GGA-PBEsol predicts that hexagonal ILi has a ρ of 3.499 g/cm^3, an average distance from each atom to its closest neighbor of 2.741 Å, a lattice parameter along the a axis of 4.494 Å, a c lattice constant of 7.265 Å and a shortest distance between lithium and a neighbouring atom of 2.741 Å. As measured, ILi (NaCl structure, Fm-3m) has a density of 4.061 g/cm³ (298 K, X-ray density, X-ray diffraction). As measured, ILi (P63mc) has a = 4.514, c = 7.311 Å (film, X-ray diffraction). r²SCAN predicts that InTi2 (P-3m1, no. 164) has a ρ of 6.24 g/cm^3, a signed distance to the hull of all other phases (positive above) of 0 meV/atom, an E_coh per atom of 4.14 eV/atom and an electronic density of states at the Fermi level N(EF) of 0.57 per eV per atom.